## orthorhombic VSe (vanadium monoselenide) (Cmcm), W_{V} defect, substituted fraction x = 1/16
r2SCAN results
calculated widest gap in the density of states around EF: 0.234 eV
calculated HOMO-LUMO energy gap ΔEHL: 0.234 eV

## delafossite copper gallium oxide (R-3m), S_{O} defect, with 12.5% sulfur
WC results
calculated widest gap in the density of states around EF: 0.907 eV
calculated HOMO-LUMO energy gap ΔEHL: 0.907 eV
experiment: undoped CuGaO2 (R-3m): band gap = 2.55 eV (powder, optical absorption)